Simulation summary

LiCuPtO4 in Imma
functional: HSE06 hybrid DFT
theoretical VBM–CBM gap: 1.9 eV

Na2GeTeO6 in R3
functional: r2SCAN meta-GGA
enthalpy of formation: -1.7 eV atom⁻¹

Cd3ZnO4 in Pmn21, interstitial Cd
functional: HSE06 hybrid DFT
remark: further charges may be stable
trap level E$_t$ − E$_v$ (2+/+): 1.26 eV
trap depth E$_c$ − E$_t$ (2+/+): 0.05 eV
trap level E$_t$ − E$_v$ (+/0): 1.29 eV
donor ionization energy (+/0): 0.01 eV

CdBeS$_2$ in Pmc2$_1$, No. 26, hole carriers
functional: HSE06 + spin-orbit coupling
Seebeck coefficient α for a doping density of 1e+18/cm³ at 900 K: 659 uV/K
Seebeck coefficient α for a doping density of 1e+19/cm³ at 900 K: 462 uV/K
Seebeck coefficient α for a doping density of 1e+20/cm³ at 900 K: 270 uV/K
Seebeck coefficient α for a doping density of 1e+21/cm³ at 900 K: 124 uV/K

1T-lithium titanium disulfide in P-3m1, No. 164
functional: r2SCAN meta-GGA
mean atomic volume: 16 Å3/atom
measured: volume 16.03 Å³/atom (diffraction)

WPt$_2$Cu in Pmmm, No. 47
functional: r2SCAN meta-GGA
average DOS within approximately ±0.2 eV of the Fermi level: 0.625 states/eV per atom
average Fermi velocity: 5.119 10⁵ m/s
ħω_p (directional average): 6.177 eV
ρ$_{0λ}$ averaged over transport directions: 8.098 10⁻¹⁶ Ω m²

Ta$_2$Se in P-3m1, No. 164
functional: optB86b-vdW
mean atomic volume: 20 Å3/atom
measured: Ta2Se (P4/nmm): volume 18.67 Å³/atom (diffraction)

rhombohedral AgBiSe2 in R-3m, Bi vacancy
functional: r2SCAN with HSE06 band edges
remark: further charges may be stable
trap level E$_t$ − E$_v$ (+/3-): 0.06 eV
trap depth E$_c$ − E$_t$ (+/3-): 0.67 eV

BaLaNO in R3m, No. 160, +0.5% biaxial strain parallel to (10-10)
functional: MACE-MPA-0 (machine-learned potential)
lowest optical phonon frequency at Γ (imaginary shown as negative): 48.55 cm^-1

BaAg$_2$ZrS$_4$ in I222, No. 23
functional: r2SCAN+rVV10 and r2SCAN
conduction-band Fröhlich electron–phonon coupling constant: 1.64
e⁻ polaron binding energy: 39 meV
effective mass of the electron polaron: 0.96 m_0
Frohlich coupling strength for holes: 1.24
hole-polaron binding energy E$_b$: 29 meV
m* (hole polaron): 0.51 m_0

MgZnSiAl2 in I4mm, +3% uniaxial strain along [110]
functional: DFT-LDA
R at 589 nm: 67.63 %
n(589 nm): 5.516
k at 589 nm: 5.069
n(193 nm): 0.298
k at 193 nm: 2.155

Li3VSe2S2 in Cmm2
functional: r2SCAN + spin-orbit coupling
valence-band spin splitting Δ$_v$: 6 meV
α (VB spin splitting): 0.11 eV Å
spin-splitting energy ΔE (CB): 0.00 meV

Na2HgGeS4 in I-4
functional: r2SCAN+rVV10
average Na Bader charge: 0.86 e
average Hg Bader charge: 0.58 e
average Ge Bader charge: 1.46 e
average S Bader charge: -0.94 e

AgNpO2(SeO3) in P-1
functional: r2SCAN meta-GGA
elastic modulus c$_{24}$: -0.7 GPa
elastic modulus c$_{25}$: 1.9 GPa
elastic modulus c$_{26}$: 4.4 GPa
elastic modulus c$_{34}$: 0.7 GPa
elastic modulus c$_{35}$: 8.7 GPa
elastic modulus c$_{36}$: -1.0 GPa

Cd5HgSTe5 in Pmm2
functional: GW (G0W0@HSE06)
theoretical VBM–CBM gap: 1.3 eV

LaNiZnSn$_2$ in P4/nmm, No. 129
functional: r2SCAN meta-GGA
zz component of the La electric-field-gradient tensor in its principal axis system: 6.14 ×10²¹ V/m²
La-site field-gradient asymmetry parameter: 0.00
La NQCC (absolute value): 30.6 MHz
highest La NQR frequency: 6.56 MHz
zz component of the Ni electric-field-gradient tensor in its principal axis system: -1.32 ×10²¹ V/m²
Ni-site field-gradient asymmetry parameter: 0.00

NaCd$_2$F$_5$ in Cmcm, No. 63
functional: r2SCAN meta-GGA
enthalpy of formation: -2.6 eV atom⁻¹

BaIrSiO$_6$ in P312, No. 149, uniaxial [11-20] strain of +2%
functional: r2SCAN meta-GGA
lowest optical phonon frequency at Γ (imaginary shown as negative): 86.02 cm^-1

FeAgZn$_4$ in P4/mmm, No. 123
functional: r2SCAN meta-GGA
volume-specific absorption cross-section σ$_{abs}$/V of a small sphere in H₂O (400–700 nm): 12 μm²/μm³
volume-specific absorption cross-section σ$_{abs}$/V of a small sphere in H₂O (700–1350 nm): 4.4 μm²/μm³

rhombohedral barium cyanamide, spin-paired calculation
functional: r2SCAN meta-GGA
mean atomic volume: 20 Å3/atom

LuNbO4 in C2/m
functional: r2SCAN meta-GGA
average Lu Bader charge: 2.23 e
average Nb Bader charge: 2.86 e
average O Bader charge: -1.27 e

tetragonal Sn(100)/monoclinic HfSe$_3$(101) junction, coincidence cell 3
functional: r2SCAN+rVV10
minimum atom–atom distance between film and substrate: 2.65 angstrom
interface dipole: -1.35 eV

IrCuAl$_2$ in Fm-3m, No. 225
functional: DFT (PBEsol)
elastic stiffness constant C$_{44}$: 110.2 GPa
ħω_p (directional average): 7.220 eV
ρ$_{0λ}$ averaged over transport directions: 8.407 10⁻¹⁶ Ω m²
Poisson's ratio (Hill): 0.374

PrVO$_4$ (praseodymium orthovanadate) in I4$_1$/amd, No. 141
functional: r2SCAN meta-GGA
highest infrared-active longitudinal optical mode frequency: 951 cm^-1